| Crystal | Space group | System | Functional | Remark | Result | experiment |
|---|---|---|---|---|---|---|
| Sc3SiN | P4/mbm | - | r2SCAN | - | magnetization 0.10 T; spin polarisation at the Fermi level -15 % | - |
| C16H6O10Ti2 | I4_122 | evaluated at temperature T = 300 K | r²SCAN+rVV10 | - | v_median of heat-carrying phonons 2.3 km s⁻¹ | - |
| Ni3Sn4 | C2/m | evaluated at temperature T = 600 K | r2SCAN | - | wavenumber below which vibrational modes carry 50% of the heat current 54 cm^-1; wavenumber below which vibrational modes carry 90% of the heat current 120 cm^-1 | - |
| Al6Pd5Pt | Immm | - | r2SCAN | - | resistivity × MFP, worst axis 10.5 ×10⁻¹⁶ Ω m² | - |
| AuSi3Sr | I4mm | - | PBE0 | - | ΔEf -0.33 eV atom⁻¹ | - |
| La2MnCuAs2O2 | P-4m2 | - | r2SCAN | - | spectral extent of optical hyperbolicity 0.24 eV; average interband dielectric loss factor ε″ over the 800–2500 nm band 2.8 | - |
| θ-NTa | - | Si at infinite dilution | r2SCAN | it replaces Ta | dissolution enthalpy under solute-saturated conditions 4.15 eV | - |
| YCuS2 | Pnma | Cu on Y's site, in the growth that favours it most | r²SCAN with HSE06 band edges | - | defect formation energy at the valence band maximum (q = -2) 2.96 eV | - |
| ordered ZnSe0.875S0.125 | F-43m | iron substituting for zinc, 16e site (0.62, 0.62, 0.62) | HSE06 | - | ZPL (e⁻ capture at q = +1) 2.23 eV; Franck–Condon shift for electron capture at charge +1 0.28 eV; average phonon energy for electron capture in charge state +1 28 meV; photoluminescence peak energy for radiative recombination of a conduction-band electron with the defect in charge state +1 1.95 eV | - |
| CoFeLa6Mg2 | R3m | - | r2SCAN | - | average La Bader charge 0.77 e; average Mg Bader charge -1.01 e; average Fe Bader charge -1.23 e; average Co Bader charge -1.38 e | - |
| AuPd6V2 | C2/m | - | r2SCAN | - | electronic DOS at the Fermi energy 0.68 per eV per atom | - |
| Ni2PdTi | P4/mmm | - | r2SCAN | - | ΔEf -0.47 eV atom⁻¹ | - |
| Ga2GeO5 | Pnnm | - | r2SCAN | - | shear modulus G 63 GPa; Young's modulus (Y) 163 GPa | - |
| AlMnPdPt | F-43m | - | r2SCAN | - | N_3d(EF) of Mn in states/(eV·Mn atom) 0.19; N_4d(EF) of Pd in states/(eV·Pd atom) 0.22; N_5d(EF) of Pt in states/(eV·Pt atom) 0.28; N_3p(EF) of Al in states/(eV·Al atom) 0.37 | - |
| PtP2 | R-3m | - | r²SCAN+D4 | - | volume 17.2 Å3/atom | PtP2 (Pa-3): volume 15.40 Å³/atom (diffraction) |
| S3Sb2 | P2_1/m | - | LDA | - | ΔEf -0.27 eV atom⁻¹ | S3Sb2 (Pnma): formation enthalpy -157.7 kJ/mol (298 K) |
| Ba3Ga2Pb2 | Immm | - | r2SCAN | - | absorptive part of the interband relative permittivity at 0.5 eV 2.6; absorptive part of the interband relative permittivity at 0.75 eV 13; absorptive part of the interband relative permittivity at 1 eV 16; absorptive part of the interband relative permittivity at 1.25 eV 14; absorptive part of the interband relative permittivity at 1.5 eV 15; absorptive part of the interband relative permittivity at 2 eV 22 | - |
| AgCu2S4Ta | P-42m | - | r2SCAN | signs depend on the cell's orientation | piezoelectric stress coefficient e14 -0.04 C/m2; piezoelectric stress coefficient e36 -0.09 C/m2 | - |
| Nb2Ta5Ti | Imm2 | - | r2SCAN | - | volume 17.9 Å3/atom | - |
| Ag2Cl6RbY | R3 | - | r²SCAN+rVV10 | - | electron DOS mass mde 0.44 m_e; effective conduction band density of states (300 K) 7.2e+18 cm^-3; energy separation between the two lowest conduction bands 0.99 eV; mh* 1.8 m_e; hole density-of-states effective mass 7.2 m_e; valence band effective density of states Nv at 300 K 4.9e+20 cm^-3 | - |
| wurtz-stannite AgCd2GaS4(010) covered by hexagonal Mg(10-10) | - | - | r²SCAN+rVV10 | - | shortest nearest-neighbour distance across the interface 2.43 Å; interface dipole (ID) -1.06 eV | - |
| AlB4Hf | P6/mmm | - | r2SCAN | - | spectral position of the reflectivity minimum 420 nm; reflectivity at the dip wavelength 38 % | - |
| BrGaGe | Cmcm | - | r2SCAN | - | r2SCAN-calculated gap in the absence of spin-orbit effects 0.55 eV | - |
| C13H15Cl2NO3Ru | P-1 | - | r²SCAN+rVV10 | - | electron DOS mass mde 6.7 m_e; effective conduction band density of states (300 K) 4.3e+20 cm^-3; energy separation between the two lowest conduction bands 0.00 eV; mh* 11 m_e; hole density-of-states effective mass 9.5 m_e; valence band effective density of states Nv at 300 K 7.4e+20 cm^-3 | - |